Simulation summary

Within r2SCAN, K₂SbB₃O₈ [P2₁/c] is found to have a bulk modulus B of 58 GPa.

Within r²SCAN+rVV10, Ac₂TbCs₃Se₆ [C2/m] is found to have an electron m* (∥ b) of 0.48 m0, a CB effective mass m_e* at 5° from the a* direction of 0.49 m0 and an effective mass of electrons at an angle of 5° to the crystallographic c axis of 0.59 m0.

BaMnPF [P4/nmm] was studied in r2SCAN (remark: without LO-TO splitting), where its highest optical phonon frequency at Γ equals 319 cm^-1.

Within r2SCAN, AuPd₂Zr [I4/mmm] is found to have an electron occupation of the 4d subshell per zirconium atom of 2.9, a centroid of the occupied Zr 4d PDOS (E_F = 0) of -3.05 eV, an electron occupation of the 4d subshell per palladium atom of 9.3, a centroid of the occupied Pd 4d PDOS (E_F = 0) of -3.27 eV, an electron occupation of the 5d subshell per gold atom of 9.6 and a centroid of the occupied Au 5d PDOS (E_F = 0) of -5.27 eV.

NiCr2Ti3(PO4)6 [P1] was studied in r²SCAN+U, where its K/μ equals 2.33, its longitudinal elastic wave velocity (v_l) equals 7.82 km s⁻¹, its shear wave velocity equals 4.09 km s⁻¹, its average sound velocity equals 4.57 km s⁻¹, its Debye temperature T_D equals 590 K and its κ_L,min equals 1.7 W/m·K.

Within r²SCAN+rVV10, a-Si₀.₅₃Ca₀.₂₃B₀.₁₆Y₀.₀₈O₀.₈₄N₀.₅₄ (remark: a learned potential made the glass) is found to have a speed of sound (longitudinal) of 6.50 km s⁻¹ and a S-wave velocity of 3.50 km s⁻¹.

Within r2SCAN, MgAu3Zn3 [R-3] is found to have an interband part of Im ε(ω) at a photon energy of 3 eV of 9.9 and an interband part of Im ε(ω) at a photon energy of 5 eV of 4.1.

PtY₆P₂Se₃ [C2/m] was studied in r2SCAN, where its average net Bader charge per Y atom equals 1.79 e, its average net Bader charge per Pt atom equals -2.23 e, its average net Bader charge per P atom equals -2.01 e and its average net Bader charge per Se atom equals -1.50 e.

Within v2-sregTM, Sr2Zn2GeSn [P-6m2] is found to have a near-Fermi-level density of states (DOS, window half-width ≈ 0.2 eV) of 0.279 states/eV per atom.

Ga₂RuSc₆ [P-62m] was studied in r2SCAN, where its site-resolved magnetic moment (Ga) equals -0.05 Bohr magnetons.

Within r²SCAN with HSE06 band edges, O vacancy in Cu2ScInO4 [P-3m1] (site 2d at 1/3 2/3 0.41, in the growth that favours it most) (remark: further charges may be stable) is found to have a formation energy (charge 0, Fermi level at VBM) of 2.57 eV.

Within r2SCAN, the LaB₂O₄Cl(011) surface [P-1] (outermost layer O, subsurface BO, from the bulk band edges) is found to have an E_vac − E_CBM of 2.45 eV.

SiBiTe3 [R-3] was studied in rVV10, where its formation enthalpy equals -0.16 eV atom⁻¹.

Within r²SCAN+U, magnesium manganese(III) oxide [I4₁/a] is found to have an ω_max of 709 cm^-1, a frequency of the uppermost LO branch as q → 0 of 709 cm^-1, an average phonon frequency of 381 cm^-1, a Debye temperature θ_D from the average phonon frequency of 731 K, a widest gap in the phonon density of states of 0 cm^-1 and a ZPE of 70.8 meV/atom.

Within r2SCAN, the (101) facet of zuktamrurite (iron diphosphide) (outermost layer P, subsurface Fe) is found to have a scalar surface stress ½ Tr f (positive if tensile) of 0.5 N/m.

C8H3Cl3N2O2 [P-1] was studied in r²SCAN+rVV10, where its CBM effective mass equals 4.20 m0.

cadmium monoantimonide [Pbca] was studied in r²SCAN+D3 (remark: of the electrons alone, at long wavelengths), where its optical refractive index equals 4.51 and its birefringence Δn equals 0.216. Experiment gives it a refractive index of 4.57 (at 3000 nm, middle principal value, quoted from Zavetova).

Within r2SCAN, MgHf2N3 [Pnma] is found to have a volume-specific absorption cross-section σ_abs/V of a small sphere in H₂O (400–700 nm) of 27 μm²/μm³ and a volume-specific absorption cross-section σ_abs/V of a small sphere in H₂O (700–1350 nm) of 14 μm²/μm³.

Within r2SCAN, CuSnO₅As [C2/c] is found to have an electron occupation of the 4s subshell per arsenic atom of 0.6, a centroid of the occupied As 4s PDOS (E_F = 0) of -11.70 eV, an electron occupation of the 4p subshell per arsenic atom of 1.2, a centroid of the occupied As 4p PDOS (E_F = 0) of -7.81 eV, an electron occupation of the 2p subshell per oxygen atom of 4.9 and a centroid of the occupied O 2p PDOS (E_F = 0) of -5.43 eV.

Within r²SCAN+rVV10, PtGeS [Pca2₁] is found to have a bulk modulus B of 154 GPa.

Al₃IrHf₂ [P6₃/mmc] was studied in r2SCAN, where its volume per atom equals 16.6 Å3/atom.

P-4m2 CdZnTe2(112) [zincblende (110)] on Ia-3 Dy2O3(110) was studied in r²SCAN+rVV10, where its separation work equals 0.59 J/m², its minimum interfacial distance equals 1.98 Å and its interfacial dipole energy equals 1.71 eV.

Within r²SCAN+rVV10, C₂₄H₃₈Br₂NiO₂P₂ [P-1] is found to have a band-gap shift per unit pressure of 59.0 meV/GPa, a calculated band gap volume deformation potential of -0.67 eV, a calculated V(∂E_g^dir/∂V) of -0.67 eV and a K of 11.4 GPa.

Within r2SCAN, the titanium/gallium phosphide (001) metal-semiconductor junction is found to have a specific interface energy γ_i of -1.70 J/m².

La₂CaN [R3m] was studied in r²SCAN+rVV10, where its site-resolved magnetic moment (Ca) equals 0.12 Bohr magnetons.

The (100) surface of Ba3In2(PO4)4 [P21/c] (ending in O (out of PO) over O, P (out of PO) and O, from the bulk band edges) was studied in r2SCAN, where its E_vac − E_CBM equals 4.21 eV.

Pt₂PdLaSi₂ [P-3m1] was studied in r2SCAN, where its formation enthalpy equals -1.02 eV atom⁻¹.

Within r²SCAN+rVV10, Cs2CaEuBi2 [P-4m2] is found to have a formation enthalpy of -0.89 eV atom⁻¹.

Within r2SCAN, SnTiSr₂O₆ [Fm-3m] is found to have a frequency of the uppermost O NQR line of 1.01 MHz.

KNF₅ [C2/m] was studied in r²SCAN+rVV10, where its electron density-of-states effective mass equals 23 m0, its effective density of states at the conduction band edge at 300 K equals 2.8e+21 cm^-3, its energy difference from the first conduction band to the next with the same spin equals 0.17 eV, its separation between E_c↑ and E_c↓ equals 4.53 eV, its m_h* equals 19 m0 and its in-plane hole mass equals 14 m0.

TlMg₂ [P-62m] was studied in r2SCAN, where its volume-specific absorption cross-section σ_abs/V of a small sphere in H₂O (400–700 nm) equals 7.4 μm²/μm³ and its volume-specific absorption cross-section σ_abs/V of a small sphere in H₂O (700–1350 nm) equals 2.4 μm²/μm³.

Within r²SCAN+rVV10 with HSE06 band edges, In on the Cd site (In_Cd) in ZnCdSe₂ [R3m] is found to have a trap level E_t − E_v (+1/0) of 1.71 eV and a trap depth E_c − E_t (+1/0) of 0.02 eV.